First-principles data

Compound; Space group; System; Functional; Remark; Result; observed
NiAuIn2; #164; -; HSE; without LO-TO splitting; highest zone-center phonon frequency 219 cm-1; -
Zn4Te3Se; #215; -; PET-MAD-S 1.6 (machine-learned potential); -; bulk modulus 49 GPa; -
BaO; #148; -; r²SCAN; -; calculated least direct gap 2.18 eV; BaO (NaCl type, Fm-3m): smallest direct gap 3.98 eV (single crystal, 2 K, direct gap at X point)
V5SiC2; #140; isolated Cu impurity; r²SCAN; it replaces Si; "heat of solution at saturation 0.86 eV; change of volume 0.3 Å³ per solute atom"; -
Cs5Au4F; #79; -; r²SCAN; -; "energy above hull 79 meV/atom; cohesive energy 2.58 eV/atom; density 5.65 g/cm³; formation energy with spin-orbit coupling -0.735 eV/atom"; -
Fm-3m Pt(111) on I-42d CdSnAs2(110); -; -; r²SCAN+rVV10; this method failed a lab check: work of separation; work of separation 2.58 J/m²; -
BaCu2SiTe4; I222; holes; HSE06+SOC; -; "Seebeck coefficient at 900 K (doping 1e+18 per cm³) 195 μV/K; Seebeck coefficient at 900 K (doping 1e+19 per cm³) 331 μV/K; Seebeck coefficient at 900 K (doping 1e+20 per cm³) 158 μV/K"; -
CaPt2Si2; #129; -; r²SCAN; -; "interband ε2 (3 eV) 6.9; interband ε2 (5 eV) 6.3"; -
CsK2Ho(PO4)2; P-3m1; -; r²SCAN; -; static dielectric constant 8; -
In3GaO6; #148; Mg-for-In substitution (Mg_In); r²SCAN with HSE06 band edges; further charges may be stable; emission width at 300 K (electron capture at charge 0) 0.61 eV; -
CaCeAc2P4; P2/m; -; HSE; -; calculated band gap 0.4 eV; -
Hf3ZrO8; #1; vacancy on the Zr sublattice (V_Zr); r²SCAN with HSE06 band edges; -; "zero phonon line (electron capture at charge -3) 3.92 eV; relaxation energy (electron capture at charge -3) 1.53 eV; mean phonon energy (electron capture at charge -3) 54 meV; lower bound on the Huang Rhys factor (electron capture at charge -3) 28.2; classical barrier to nonradiative capture (electron capture at charge -3) 0.93 eV; emission peak if radiative (electron capture at charge -3) 2.38 eV"; -
ZrAu4Al3; R-3m; -; r²SCAN; -; "unscreened plasma energy of free electrons 4.66 eV; least unscreened plasma energy over polarisations 3.88 eV; lowest plasmon 15.12 eV; plasmonic quality −ε1/ε2 at 633 nm 0.21; sunlight absorbed by an opaque piece 37 %; daylight through a 10 nm film 18 %"; -
CS2; #136; -; HSE06+BSE; -; "binding energy of the lowest direct exciton 2.677 eV; energy of the lowest bright exciton 3.288 eV"; -
CrSi2O5; #62; temperature: 300; r²SCAN; without scattering by spins; "lattice thermal conductivity in its best direction at 300 K by the Boltzmann equation in r2SCAN 7.52 W/(m K); mean lattice thermal conductivity with one isotope of each element at 300 K by the Boltzmann equation in r2SCAN 4.13 W/(m K); lattice thermal conductivity along a at 300 K by the Boltzmann equation in r2SCAN 1.43 W/(m K); lattice thermal conductivity along b at 300 K by the Boltzmann equation in r2SCAN 7.52 W/(m K); lattice thermal conductivity along c at 300 K by the Boltzmann equation in r2SCAN 3.35 W/(m K)"; -
MgRhNiIn; F-43m; -; BLYP; doubtful: it includes the strain energy of another functional's geometry; formation energy -0.3 eV/atom; -
KCd(OCN)3; #62; -; r²SCAN; -; "gap slope with pressure 76.7 meV/GPa; calculated gap slope with log volume -2.12 eV; calculated least direct gap slope with log volume -1.80 eV; hydrostatic bulk modulus 27.6 GPa"; -
La2SH4; #166; -; DFT-LDA; -; lowest optical phonon at the zone centre (negative if imaginary) 88.74 cm⁻¹; -
SrPdAl4; Pmma; -; r²SCAN; -; "interband ε2 (3 eV) 19; interband ε2 (5 eV) 4.8"; -
CuCoAlSe4; #91; -; r²SCAN; -; resistivity times mean free path along worst axis 35.9 ×10⁻¹⁶ Ω m²; -
monoclinic double perovskite Sr2InNbO6; -; (010)-oriented surface, outermost layer O, subsurface O, from the bulk band edges; HSE; -; surface electron affinity 2.4 eV; -
SiS2; #33; -; r²SCAN shifted to the HSE06 gap; -; "refractive index at 589 nm (along a) 2.34; refractive index at 589 nm (along b) 2.36; refractive index at 589 nm (along c) 2.35"; -
BaCd3Te4; #123; -; GGA-PBEsol; -; lowest optical phonon at the zone centre (negative if imaginary) -54.12 cm⁻¹; -
Ba2CuAuP2; #187; -; r²SCAN+rVV10; -; "colour CIELAB (L*) 71; colour CIELAB (a*) -2; colour CIELAB (b*) 7; colour CIELAB (C*) 7"; -
Ta3W; #71; neutral vacancy on the Ta sublattice (V_Ta), Ta-rich chemical potentials, position 4j, (x, y, z) = (0.5, 0, 0.26); r²SCAN; -; unrelaxed formation energy 4.06 eV; -
Y5Pt2; #15; -; r²SCAN; -; "states at Fermi level with spin-orbit coupling 1.08 per eV per atom; cohesive energy with spin-orbit coupling 5.24 eV/atom"; -
Cu3Au-type CrPt3; -; (001) in-plane biaxial strain of +1.5%; LAK; -; "density of states within about 0.2 eV of the Fermi level 1.318 states/eV per atom; mean Fermi velocity 2.926 10⁵ m/s; spin polarisation near the Fermi level 48.53 %; largest spin moment on one atom 3.283 μB; energy relative to the unstrained cell 4.277 meV/atom; mean in-plane stress, positive in tension 2.957 GPa"; unstrained CrPt3 (Pm-3m): ordered moment 2.88 μB (for Cr, polarized neutron diffraction)
C5H6O4S3; #15; -; r²SCAN+rVV10 shifted to the HSE06 gap; -; "refractive index at 589 nm (at 31° from c) 1.76; refractive index at 589 nm (at 28° from a) 2.00; refractive index at 589 nm (along b) 2.13"; -
As2TeSe2; #160; -; r²SCAN+rVV10; without LO-TO splitting; highest zone-center phonon frequency 236 cm-1; -
HfZrIr2Sb2; Pm; -; r²SCAN; -; calculated band gap 1.7 eV; -
Ba3CaFeRuO9; P3m1; -; vdW-DF-cx+U; -; "density of states within about 0.4 eV of the Fermi level 0.377 states/eV per atom; spin polarisation near the Fermi level 75.75 %; largest spin moment on one atom 2.936 μB"; -
SrCaSi; #62; La-for-Sr substitution (La_Sr); r²SCAN with HSE06 band edges; -; "transition level above valence band (+1/0) 0.85 eV; transition level below conduction band (+1/0) 0.01 eV"; -